r²SCAN predicts that TiTaNi₃ [C2/m] has an energy above hull of 77 meV/atom, a cohesive energy of 5.64 eV/atom, a states at Fermi level of 0.53 per eV per atom, an unenhanced Sommerfeld coefficient of 6.25 mJ/(mol K²), a density of 10.23 g/cm³ and a formation energy with spin-orbit coupling of -0.321 eV/atom.
r²SCAN predicts that Y₃Pd₇ [C2/m] has an energy above hull of 27 meV/atom, a cohesive energy of 4.98 eV/atom, a states at Fermi level of 0.32 per eV per atom, an unenhanced Sommerfeld coefficient of 7.5 mJ/(mol K²) and a density of 9.33 g/cm³.
PBEsol+DMFT gives TlInCuCl₂Br₂ [Cmmm] an electronic heat capacity coefficient γ of 8.442 mJ/(mol K²).
r²SCAN gives ScPt₄ [Imma] an energy above hull of 56 meV/atom, a cohesive energy of 6.20 eV/atom, a states at Fermi level of 0.61 per eV per atom, an unenhanced Sommerfeld coefficient of 7.15 mJ/(mol K²), a density of 17.13 g/cm³ and a formation energy with spin-orbit coupling of -0.815 eV/atom.
r²SCAN predicts that 4H hexagonal perovskite barium rhodate (BaRhO3) has an energy above hull of 15 meV/atom, a cohesive energy of 5.05 eV/atom, a states at Fermi level of 0.49 per eV per atom, an unenhanced Sommerfeld coefficient of 5.75 mJ/(mol K²) and a density of 6.95 g/cm³.
r²SCAN gives Zr₄Ni₂N [Fd-3m] an energy above hull of 37 meV/atom, a cohesive energy of 6.11 eV/atom, a states at Fermi level of 0.63 per eV per atom, an unenhanced Sommerfeld coefficient of 10.43 mJ/(mol K²) and a density of 7.29 g/cm³.
r2SCAN+rVV10 gives Tl3Pu2O7 [Cmmm] an energy above hull of 156 meV/atom, a cohesive energy of 4.92 eV/atom, a states at Fermi level of 0.30 per eV per atom, an unenhanced Sommerfeld coefficient of 8.4 mJ/(mol K²), a density of 10.03 g/cm³ and a formation energy with spin-orbit coupling of -2.083 eV/atom.
r²SCAN gives VCoGa [P-62m] an energy above hull of 94 meV/atom, a cohesive energy of 4.30 eV/atom, a states at Fermi level of 0.40 per eV per atom, an unenhanced Sommerfeld coefficient of 2.82 mJ/(mol K²) and a density of 8.08 g/cm³.
PBEsol+DMFT gives Pt₅Ni₇ [P2] an electronic heat capacity coefficient γ of 116.09 mJ/(mol K²).
PBEsol+DMFT predicts that MoNbO4 [P-421m] has an electronic heat capacity coefficient γ of 13.716 mJ/(mol K²).
r2SCAN+rVV10 predicts that La₈IrPt₃Te₄ [R-3m] has an energy above hull of 37 meV/atom, a cohesive energy of 5.82 eV/atom, a states at Fermi level of 0.58 per eV per atom, an unenhanced Sommerfeld coefficient of 21.8 mJ/(mol K²), a density of 8.15 g/cm³ and a formation energy with spin-orbit coupling of -1.438 eV/atom.
r²SCAN gives Y₂ScIr₂ [P4/mbm] an energy above hull of 97 meV/atom, a cohesive energy of 6.12 eV/atom, a states at Fermi level of 0.56 per eV per atom, an unenhanced Sommerfeld coefficient of 6.55 mJ/(mol K²), a density of 9.31 g/cm³ and a formation energy with spin-orbit coupling of -0.797 eV/atom.
r²SCAN predicts that Ca2Au3Zn [Pmm2] has an energy above hull of 23 meV/atom, a cohesive energy of 3.36 eV/atom, a states at Fermi level of 0.46 per eV per atom, an unenhanced Sommerfeld coefficient of 6.42 mJ/(mol K²), a density of 9.13 g/cm³ and a formation energy with spin-orbit coupling of -0.708 eV/atom.
r²SCAN gives Ti₂Mn₂Sn [Cmmm] an energy above hull of 166 meV/atom, a cohesive energy of 3.89 eV/atom, a states at Fermi level of 0.74 per eV per atom, an unenhanced Sommerfeld coefficient of 8.75 mJ/(mol K²), a density of 6.24 g/cm³ and a formation energy with spin-orbit coupling of -0.072 eV/atom.
PBEsol+DMFT gives CoAgAl₂ [Fm-3m] an electronic heat capacity coefficient γ of 8.236 mJ/(mol K²).
r2SCAN+U gives double perovskite Ca2MnReO6 [P21/c] an energy above hull of 0.0 meV/atom, a states at Fermi level of 0.06 per eV per atom, an unenhanced Sommerfeld coefficient of 1.5 mJ/(mol K²), a density of 5.83 g/cm³ and a formation energy with spin-orbit coupling of -2.585 eV/atom.
r²SCAN predicts that CsPO2N2H4 [P43212] has a vibrational entropy (50 K) of 26 J/(mol K), a vibrational entropy (100 K) of 63 J/(mol K), a vibrational entropy (200 K) of 119 J/(mol K), a vibrational entropy (298 K) of 164 J/(mol K), a vibrational entropy (600 K) of 271 J/(mol K) and a vibrational entropy (1000 K) of 368 J/(mol K).
r2SCAN+rVV10 predicts that Sb2Te2Se [R3m] has an isochoric heat capacity (50 K) of 73.0 J/(mol K), an isochoric heat capacity (100 K) of 106.5 J/(mol K), an isochoric heat capacity (200 K) of 119.5 J/(mol K), an isochoric heat capacity (298 K) of 122.5 J/(mol K), an isochoric heat capacity (600 K) of 124.0 J/(mol K) and an isochoric heat capacity (1000 K) of 124.5 J/(mol K).
r²SCAN predicts that BaZnSi [P-6m2] has an energy above hull of 0.0 meV/atom, a cohesive energy of 3.19 eV/atom, a states at Fermi level of 0.26 per eV per atom, an unenhanced Sommerfeld coefficient of 1.83 mJ/(mol K²) and a density of 4.78 g/cm³.
r²SCAN predicts that BaCa₂AgF₈ [P-1] has an isochoric heat capacity (50 K) of 60 J/(mol K), an isochoric heat capacity (100 K) of 148 J/(mol K), an isochoric heat capacity (200 K) of 239 J/(mol K), an isochoric heat capacity (298 K) of 269 J/(mol K), an isochoric heat capacity (600 K) of 292 J/(mol K) and an isochoric heat capacity (1000 K) of 296 J/(mol K).
PET-MAD, harmonic, at constant volume, on a structure that the potential relaxed and DFT didn't predicts that La₂Zn₃P₄ [Pmn2₁] has a harmonic heat capacity at 298 K by a learned potential of 208.8 J/(mol K).
PBEsol with the coupling to phonons predicts that CrSi2-type niobium digermanide has a Sommerfeld coefficient γ of 6.70 mJ/(mol K²). In experiments on it, the Sommerfeld coefficient is 7.35 mJ/(mol K²) (by heat capacity, on a single crystal).
r²SCAN predicts that Cu₃Hf₃S₈ [R-3m] has an energy above hull of 23 meV/atom, a cohesive energy of 5.12 eV/atom, a states at Fermi level of 0.26 per eV per atom, an unenhanced Sommerfeld coefficient of 8.5 mJ/(mol K²), a density of 6.00 g/cm³ and a formation energy with spin-orbit coupling of -1.234 eV/atom.
r²SCAN gives Y₃Au₄Al₇ [C2/m] an energy above hull of 0.0 meV/atom, a cohesive energy of 4.41 eV/atom, a states at Fermi level of 0.28 per eV per atom, an unenhanced Sommerfeld coefficient of 9.1 mJ/(mol K²), a density of 7.75 g/cm³ and a formation energy with spin-orbit coupling of -0.780 eV/atom.
PET-OMAD-S (machine-learned potential) predicts that Cd2SeTe [I-42d] has a lowest optical phonon at the zone centre (negative if imaginary) of 35.03 cm⁻¹, a mean linear thermal expansion coefficient at 300 K of 4.441 10⁻⁶/K, a mean Grüneisen parameter at 300 K of 0.465, a heat capacity at constant pressure at 300 K of 97.08 J/(mol K) and an entropy at 298.15 K of 183.80 J/(mol K).
r²SCAN gives Ni7Pd3 [C2/m] an energy above hull of 47 meV/atom, a cohesive energy of 4.45 eV/atom, a states at Fermi level of 1.15 per eV per atom, an unenhanced Sommerfeld coefficient of 27.2 mJ/(mol K²) and a density of 10.11 g/cm³.
PBEsol+DMFT predicts that WMo₂O₈ [P-3m1] has an electronic heat capacity coefficient γ of 7.71 mJ/(mol K²).
a learned potential, harmonic, on a structure that the potential relaxed and DFT didn't predicts that Ba4NiO5 [P4/nmm] has a ratio of the lowest phonon gap's upper edge to its lower (1 if there is no gap) by a learned potential of 1.01, a zero-point energy by a learned potential of 38.1 meV per atom and a vibrational entropy at 298 K by a learned potential of 312 J/(mol K).
PBEsol+DMFT gives VFe₂C [Pna2₁] (under uniaxial strain of -1.5% in the [100] direction) an electronic heat capacity coefficient γ of 15.668 mJ/(mol K²).
r²SCAN gives Ti₂Bi [Cmcm] an energy above hull of 72 meV/atom, a cohesive energy of 4.06 eV/atom, a states at Fermi level of 0.78 per eV per atom, an unenhanced Sommerfeld coefficient of 5.52 mJ/(mol K²), a density of 8.59 g/cm³ and a formation energy with spin-orbit coupling of -0.140 eV/atom.
r²SCAN gives Hf₆Pt₇Al₁₆ [Fm-3m] an energy above hull of 0.0 meV/atom, a cohesive energy of 5.62 eV/atom, a states at Fermi level of 0.28 per eV per atom, an unenhanced Sommerfeld coefficient of 19.4 mJ/(mol K²), a density of 10.22 g/cm³ and a formation energy with spin-orbit coupling of -0.946 eV/atom.
r2SCAN+rVV10 gives BaCuAs [P6₃/mmc] a vibrational entropy (50 K) of 16.5 J/(mol K), a vibrational entropy (100 K) of 48.6 J/(mol K), a vibrational entropy (200 K) of 93.9 J/(mol K), a vibrational entropy (298 K) of 122.4 J/(mol K), a vibrational entropy (600 K) of 173.7 J/(mol K) and a vibrational entropy (1000 K) of 211.8 J/(mol K).